[r2SCAN] Zr6RuAl2 (P-62m): shear modulus = 52.7 GPa, modulus of elasticity = 137 GPa, Poisson's ratio = 0.29, mass density = 6.28 g cm⁻³, modulus of hydrostatic compression = 111 GPa, universal elastic anisotropy index = 0.01
[r2SCAN] LaMg11Al (C2/m): shear modulus = 33.7 GPa, modulus of elasticity = 80.1 GPa, Poisson's ratio = 0.19, mass density = 2.36 g cm⁻³, modulus of hydrostatic compression = 42.9 GPa, universal elastic anisotropy index = 0.15
[PET-OMAD-S+D3(BJ) (machine-learned potential)] MgV2O2F8 (C2/m), +2% biaxial strain in the (001) plane: E(ε) − E(0) = 2.514 meV/atom, mean in-plane normal stress in the tension-positive convention = 1.417 GPa
[r2SCAN] Sc6RuIn3 (P21/m): density of states at the Fermi energy = 0.51 per eV per atom
[r2SCAN] Cr1 Ir1 Pt2 (P4mm): computed Eg = 0.0 eV
[r²SCAN+rVV10] cubic Ni(110)/cubic Ca3BiN(110): minimum distance across the interface d_min = 2.79 Å
[rev-vdW-DF2] Al1 F1 Se1 (P-1): mass density = 3.612 g cm⁻³, mean nearest-neighbour distance = 2.036 Å, a-axis lattice constant = 3.736 Å, cell parameter along the b axis = 5.500 Å, c = 6.029 Å, average nearest-neighbor distance at the 3-coordinate Se site = 2.467 Å
[r²SCAN+rVV10 with HSE06 band edges] Cd2ZnSe3 (Imm2), F on Se's site, site 2b at 0 0.5 0.72, in the growth that favours it most (remark: further charges may be stable): defect formation energy at the valence band maximum (q = +1) = 0.01 eV, defect formation energy at the valence band maximum (q = -1) = 3.32 eV
[r2SCAN] Cr1 Mo1 Ti2 (C2/m): largest atom-resolved magnetic moment = 2.44 μB, saturation magnetization = 0.00 T, magnitude of the spin polarization at the Fermi level = 0.00 %, min(E_non-FM) − EFM = -156 meV per magnetic atom
[r2SCAN] Fe2 Ge1 Mn2 Sc4 Si3 (Pm), +3% biaxial (010) strain at constant perpendicular cell length: electronic density of states near the Fermi level (within about 0.4 eV) = 0.618 states/eV per atom, spin polarization P close to the Fermi level = -26.06 %, largest on-site spin moment = 3.708 μB, E(ε) − E(0) = 19.19 meV/atom, mean in-plane normal stress in the tension-positive convention = 6.059 GPa
[r²SCAN+rVV10] Ba1 Cu1 La2 S4 (Cmcm): ε2^inter(3 eV) = 3.8, ε2^inter(5 eV) = 5.1
[r²SCAN+rVV10, against HSE06's band edges] In4Al4SbAs7 (P2221), interstitial H: donor ionization energy ΔED from the conduction band edge = 0.65 eV, defect acceptor level above the valence band edge = 0.66 eV, ionization energy of the deepest defect level, measured from the nearer band edge = 0.65 eV, formation energy of H_i⁺ at the VBM = 1.19 eV
[PBEsol] CrB-type NbB (Cmcm), +4.5% biaxial strain in the (010) plane, other dimensions held: computed Eg = 0.0 eV [lab value: unstrained NbB (B_f, Cmcm): band gap = 0 eV (a metal, no gap)]
[r2SCAN] Au1 P1 Si1 (R3m): largest phonon frequency in the Brillouin zone = 564 cm^-1, frequency of the uppermost LO branch as q → 0 = 564 cm^-1, mean vibrational frequency = 258 cm^-1, Debye temperature from the mean lattice vibrational frequency = 495 K, max. phononic bandgap width = 118 cm^-1, energy of zero-point lattice vibrations = 48.0 meV/atom
[r2SCAN] Ga2 Mn1 Rh4 Zn1 (P4/mmm): Vzz(Zn) = -0.02 ×10²¹ V/m²
[r2SCAN] Mg4 N4 V1 (P-1): Vzz(V) = -4.19 ×10²¹ V/m², asymmetry parameter of the electric field gradient at V = 0.39, abs(CQ) for V = 5.27 MHz, highest pure quadrupole resonance frequency of vanadium = 1.11 MHz
[r2SCAN] Ge1 O3 Sr1 (P-1): bulk modulus = 72 GPa [lab value: Ge1 O3 Sr1 (Pm-3m): bulk modulus = 194 GPa (powder X-ray diffraction in a diamond anvil cell)]
[PBEsol] beta-Sb2O3, under uniaxial strain of -2.25% in the [001] direction (remark: doubtful): cell parameter along the b axis = 12.25 Å [lab value: Sb2O3 (beta, orthorhombic valentinite, Pccn): a = 4.891, b = 12.43, c = 5.406 Å (20 K, powder neutron diffraction, on the paper's own axes)]
[r²SCAN+U] Na1 Np1 O5 P1 (C2/c): volume = 14 Å3/atom
[r²SCAN+rVV10 with HSE06 band edges] rhombohedral PtCoO2(01-12)/tetragonal BaHfN2(001) contact (remark: this method failed a lab check: a barrier's change between two metals on one substrate): Schottky barrier to the conduction band = 1.79 eV, Schottky barrier to the valence band = 0.35 eV
[r2SCAN] Zr4RhPt (I422): Vzz(Zr) = 8.51 ×10²¹ V/m², asymmetry parameter of the electric field gradient at Zr = 0.86, abs(CQ) for Zr = 36.2 MHz, highest pure quadrupole resonance frequency of zirconium = 9.80 MHz, Vzz(Rh) = -9.18 ×10²¹ V/m², asymmetry parameter of the electric field gradient at Rh = 0.00
[r2SCAN] Ca3Ag2In4 (C2/m): average Ca Bader charge = 1.37 e, average Ag Bader charge = -0.84 e, average In Bader charge = -0.61 e
[PBEsol+SOC] Mg5 Pd1 Sn1 (P4/mmm): volume = 21 Å3/atom
[r2SCAN] Ca2 Ir1 Ni3 P4 (P-4m2): E_form = -0.9 eV atom⁻¹
[r²SCAN, with independent particles] MnPt (P4/mmm): imaginary refractive index k of the film at 193 nm = 1.86, refractive index n of the film at 193 nm = 1.43, thickness giving an optical density (OD) of 3 at a wavelength of 193 nm = 59 nm
[the study of a defect (r²SCAN+rVV10, against HSE06's band edges)] Be1 Hg1 Te2 (I-42d), Ag_{Hg}: ΔEf of the defect at midgap under optimal growth conditions for its formation = -0.22 eV
[r²SCAN+U] manganostibite (Mn7SbO8(AsO4)): magnetic moment = 0.2 μB/atom
[r2SCAN] Ag1 Ir1 S3 Sn1 (Cmcm): Ag 4d contribution to N(EF) in states per eV per Ag atom = 0.021, Sn 5s contribution to N(EF) in states per eV per Sn atom = 0.012, Sn 5p contribution to N(EF) in states per eV per Sn atom = 0.050, Ir 5d contribution to N(EF) in states per eV per Ir atom = 0.10, S 3p contribution to N(EF) in states per eV per S atom = 0.049
[r²SCAN+rVV10] C4H10Cl4NbS2 (P2_1): me* (7° from [100]) = 20 m_0, conduction-band effective mass along b = 28 m_0
[r2SCAN] Ag1 Au2 Ba8 N1 (Cmmm): unscreened free-electron (Drude) plasma energy = 1.67 eV, lowest principal unscreened plasma frequency = 1.53 eV, lowest plasmon energy ħω_pl = 7.80 eV, −ε1/ε2 at 633 nm = 0.68, solar absorptivity of the opaque material = 48 %, daylight transmission at 10 nm thickness = 60 %
[MPB, on r²SCAN with the gap of HSE06] rutile GeO2: shortest wavelength with anomalous dispersion in a waveguide = 503 nm
[r²SCAN+rVV10] Sc2 Te3 (Immm): NN Sc–Te separation = 2.90 Å